Calculated properties

According to r2SCAN, AuCuGa2Y in P4/nmm, No. 129 has an Y 4d partial density of states at the Fermi level per eV per Y atom of 0.85, a Cu 3d partial density of states at the Fermi level per eV per Cu atom of 0.11, an Au 5d partial density of states at the Fermi level per eV per Au atom of 0.13, a Ga 4s partial density of states at the Fermi level per eV per Ga atom of 0.044 and a Ga 4p partial density of states at the Fermi level per eV per Ga atom of 0.39.
At the r²SCAN with HSE06 band edges level, crystalline W3Ir in contact with HfSiO4, with 4.5 O/nm² at the interface (remark: a learned potential made the glass; doubtful) shows a Schottky barrier height for holes of 3.696 eV.
At the HSE06 level, Al5As3P2 in I-4m2, No. 119 (under 4 GPa) shows a relative volume change of -4.351 %.
According to the study of adsorption in HSE06 (starting from r²SCAN's structures), the (100) facet of Cu2S3Si in Imm2, No. 44 (remark: at this coverage) has an OH adsorption energy (HSE06) of -0.67 eV and a HSE06 adsorption energy of O relative to that of OH of 2.32 eV.
At the r2SCAN level, NaGa(SeO4)2 in C2/m shows an occupation n_2p per O atom of 4.9 and a normalized first moment of the occupied O 2p projected density of states about the VBM of -2.43 eV.
At the r²SCAN+rVV10 level, Zn2AlTe4 in P-42m shows a C_abs/V of a small sphere in water (400–700 nm) of 1.6 μm²/μm³ and a C_abs/V of a small sphere in water (700–1350 nm) of 17 μm²/μm³.
At the r2SCAN level, Ba2TaO5 in Pnma shows a NN Ta–O separation of 1.87 Å and a NN Ba–O separation of 2.63 Å.
According to r2SCAN, Ca2Ni3PtSn4 in P-4m2, No. 115 has a DOS at EF with SOC of 0.49 per eV per atom.
At the r2SCAN level, Cu9In2Zr in R-3m, No. 166 shows an average QTAIM charge of Zr of 1.66 e, an average QTAIM charge of Cu of -0.26 e and an average QTAIM charge of In of 0.32 e.
According to HSE06, the (010) facet of O4SbTa in Pnna, No. 52 (terminated by a half-occupied layer of Sb over O, from the bulk band edges) has a surface IP of 5.94 eV.
According to LAK, Mg4S2SeTe in Pmm2, No. 25 has a calculated bandgap of 2.49 eV.
At the r2SCAN level, NiP (nickel monophosphide) in Pbca, No. 61 shows an unscreened intraband plasma energy of 2.59 eV, an unscreened plasma energy (minimum over polarisation directions) of 2.34 eV, a lowest plasmon frequency of 21.53 eV, a solar absorptivity of the opaque material of 44 %, a visible light transmission (VLT) through a 10 nm film of 23 % and a hyperbolic window width of 0.00 eV.
At the r²SCAN+U level, FeF2 (iron difluoride) in Pbcn, No. 60 shows an effective mass of electrons of 0.55 mₑ.
At the r2SCAN level, the (10-10) facet of Al3Lu2Re in P6_3/mmc, No. 194 shows a surface energy γ of 1.49 J m⁻².
At the HSE06 level, Ba2Cu2LaO8V in P4/mmm, No. 123 shows a largest unsigned sphere-projected magnetic moment among copper sites of 0.67 μ_B.
At the PET-MAD-S 1.6 (machine-learned potential) level, GaIn2P3 in Cmc2_1, No. 36 shows a wavenumber of the lowest-lying optical phonon at the Brillouin zone centre (negative if imaginary) of 51.39 cm-1, a κl,avg (300 K) of 35.91 W m⁻¹ K⁻¹ and a directionally averaged lattice thermal conductivity at 300 K without isotope scattering of 36.48 W m⁻¹ K⁻¹.
According to HSE06, In3SbAsP in Cm has a calculated minimum direct band gap of 0.44 eV and a calculated band gap in the presence of spin-orbit coupling of 0.34 eV.
At the LDA level, OSe2W in P4/mmm, No. 123 shows a volume of 22.5 Å^3/atom.
At the HSE06+SOC level, conduction electrons in ThNCl (thorium nitride chloride) in P4/nmm, No. 129 shows a S (900 K, doping 1e+18 cm⁻³) of -575 μV/K, a S (900 K, doping 1e+19 cm⁻³) of -377 μV/K and a S (900 K, doping 1e+20 cm⁻³) of -190 μV/K.
At the r2SCAN level, FrGaO2 in I-42d, No. 122 (remark: without LO-TO splitting) shows a highest-frequency Γ mode without LO–TO splitting of 824 cm-1.
According to HSE06, La on Zr's site next to N on O's site in HfZrO4 in Pc (an ordered alloy) has a (2+/1+) CTL above the VBM of 1.78 eV, a (2+/1+) CTL below the CBM of 3.80 eV, a (1+/0) CTL above the VBM of 1.94 eV, a donor ionization energy (1+/0) of 3.64 eV, a (0/2-) CTL above the VBM of 2.29 eV and a (0/2-) CTL below the CBM of 3.29 eV.
According to r²SCAN+U, BiFeO6Pt in P-31c, No. 163 has a maximum local spin magnetic moment μ_spin within a sphere of 3.90 μ_B.
At the r2SCAN level, W3Pt11 in Amm2 shows a volume of 15.2 Å^3/atom.
At the r2SCAN level, Sr3Ag2In3 in Cmcm shows an EFG tensor eigenvalue Vzz for Ag of 7.15 ×10²¹ V/m² and a silver electric field gradient (EFG) asymmetry parameter of 0.22.
At the GW (G0W0 from HSE06) level, AsB2Sb in P-4m2, No. 115 (sheared by +3% between the [100] and [001] axes) shows a calculated bandgap of 1.42 eV.
According to HSE06, Mn2S6TiTl2 in C2/m, No. 12 has a calculated energy gap for one spin direction of 1.54 eV.
At the HSE06 level, GaO2SbSe in P4mm, No. 99 ((001) biaxial strain, ε = -1.5%) shows a relative change in the (001) interplanar spacing of 1.218 %.
According to BLYP, HgMgTe2 in P-4m2, No. 115 ((001) biaxial strain, ε = +1%) has a wavenumber of the lowest-lying optical phonon at the Brillouin zone centre (negative if imaginary) of 29.81 cm-1.
At the r²SCAN+rVV10 level, DyNd2Te6Tl3 in C2/m, No. 12 shows an effective mass of electrons of 0.60 mₑ.
According to r²SCAN+rVV10, Mo(100)/In2O3(100) has a shortest nearest-neighbor distance across the interface of 1.94 Å.
Experiment gives TiAu (orthorhombic Pmma) at ambient pressure an ordered moment of 0.15 μB (for Ti, neutron diffraction). According to PBEsol, B2 TiAu in Pm-3m (at 7.5 GPa) has a density of states within about 0.2 eV of the Fermi energy of 1.513 states/eV per atom, an average band velocity magnitude at EF of 2.866 10⁵ m/s, a spin polarization ratio near the Fermi energy of 16.67 % and a maximum atom-resolved spin moment of 0.313 μ_B.
At the r²SCAN+rVV10 level, AgGaSiSe4 in I-4 shows an rms vibrational amplitude of silver in the c direction at 298 K of 0.154 Å, a √⟨u_⊥c²⟩ of Ag at 298 K of 0.159 Å, an rms vibrational amplitude of gallium in the c direction at 298 K of 0.114 Å, a √⟨u_⊥c²⟩ of Ga at 298 K of 0.109 Å, an rms vibrational amplitude of silicon in the c direction at 298 K of 0.102 Å and a √⟨u_⊥c²⟩ of Si at 298 K of 0.109 Å.